Computed values

Within hybrid DFT (HSE06), ordered Cd₀.₅Zn₀.₅Te₀.₅S₀.₅ in Pmm2, No. 25 is found to have an atomic volume of 27 Å3/atom.
F6 Li3 U1 in P4/nmm, No. 129 was studied in r2SCAN+U, where its atomic volume equals 11 Å3/atom.
Within DFT (r2SCAN), Rb2CrF6 in I4/mmm is found to have an atomic volume of 17 Å3/atom. Experimentally, Rb2CrF6 (Fm-3m) has a volume of 17.20 Å³/atom (diffraction).
Within DFT (r2SCAN), La3 Mg1 Pd2 in P4/mmm, No. 123 is found to have an atomic volume of 27 Å3/atom.
Al4 Nb1 Sc1 in F4̄3m, No. 216 was studied in MS1, where its atomic volume equals 17 Å3/atom.
Ca2RhGa7 in P-4m2 was studied in DFT (r2SCAN), where its atomic volume equals 19 Å3/atom.
Within HSEsol, D022 VNi₃ is found to have an atomic volume of 10 Å3/atom. As measured, VNi3 (I4/mmm) has a volume of 11.14 Å³/atom (diffraction).
Within DFT (r2SCAN), B2 Ir2 La3 N3 in I4/mmm, No. 139 is found to have an atomic volume of 15 Å3/atom.
As4 In2 Mg1 Sn1 in I4̄2m, No. 121 (at 0.5 GPa) was studied in DFT (r2SCAN), where its atomic volume equals 28 Å3/atom.
Within DFT (r2SCAN), L10 Ni₂FeGa is found to have an atomic volume of 12 Å3/atom.
sodium hexafluoroantimonate in Fm3̄m, No. 225 was studied in DFT (r2SCAN), where its atomic volume equals 18 Å3/atom. Experiment gives it a volume of 17.13 Å³/atom (diffraction).
Fe5 Pb1 in P4/mmm, No. 123 was studied in PET-OMat-S (machine-learned potential), where its atomic volume equals 14 Å3/atom.
Within r2SCAN+rVV10, Ba4 Cl1 P1 Se2 in P2/m, No. 10 is found to have an atomic volume of 35 Å3/atom.
Within DFT (r2SCAN), Y2IrTaO7 in Imma is found to have an atomic volume of 12 Å3/atom.
A random alloy of YV0.75Co0.25O3 in Pnma was studied in r2SCAN+U, where its atomic volume equals 11 Å3/atom.
La1 Mg4 Y1 in F4̄3m, No. 216 (biaxially strained by -4.5% in the (110) plane) was studied in PET-MAD-S 1.6 (machine-learned potential), where its atomic volume equals 25 Å3/atom.
CsSnI3 in Cmcm was studied in DFT (PBEsol), where its atomic volume equals 43 Å3/atom. Experimentally, CsSnI3 (Pnma) has a volume of 43.59 Å³/atom (300 K, diffraction).
Within hybrid DFT (HSE06), ordered ZrSe₀.₂₅S₀.₇₅ in I4mm, No. 107 is found to have an atomic volume of 18 Å3/atom.
Within SCAN, In1 S2 Sc1 in P3̄m1, No. 164 is found to have an atomic volume of 23 Å3/atom.
Within r2SCAN+rVV10, Br8 H2 Na1 Pu1 in P1̄, No. 2 is found to have an atomic volume of 29 Å3/atom.
2H-silicon carbide in P6₃mc, No. 186 was studied in PET-OMat-S (machine-learned potential), where its atomic volume equals 11 Å3/atom. As measured, it has a volume of 10.34 Å³/atom (diffraction).
Within MS-PBEl, A15 V₃Au in Pm3̄n, No. 223 (-1% axial strain in the [001] direction) is found to have an atomic volume of 14 Å3/atom. Measurements on unstrained V3Au (Pm-3m) find a volume of 15.57 Å³/atom (diffraction).
Within DFT (PBEsol), CrFe3N4 in Pc is found to have an atomic volume of 9 Å3/atom.
Within DFT (r2SCAN), Sr8PdGe2 in C2/m is found to have an atomic volume of 37 Å3/atom.
ordered Cs₁₄Hg₀.₅Zn₃.₅P₇ in R3̄, No. 148 was studied in hybrid DFT (HSE06), where its atomic volume equals 43 Å3/atom.
Within MACE-MPA-0 (machine-learned potential), Cr3 N4 Ta4 W1 in Amm2, No. 38 is found to have an atomic volume of 11 Å3/atom.
Within DFT (r2SCAN), La2CuIrO6 in C2/m is found to have an atomic volume of 13 Å3/atom.
Nb1 W4 Zr1 in F4̄3m, No. 216 was studied in PET-OMAD-S (machine-learned potential), where its atomic volume equals 18 Å3/atom.
Within DFT (r2SCAN), Li4RuTcO6 in C2 is found to have an atomic volume of 9 Å3/atom.
Within DFT (r2SCAN), B27 hafnium monoboride is found to have an atomic volume of 13 Å3/atom.
Br1 S1 Sc1 in Pmmn, No. 59 was studied in r2SCAN+rVV10, where its atomic volume equals 25 Å3/atom.
ordered Cs₁.₅Rb₀.₅S in P4̄m2, No. 115 was studied in DFT (PBEsol), where its atomic volume equals 42 Å3/atom.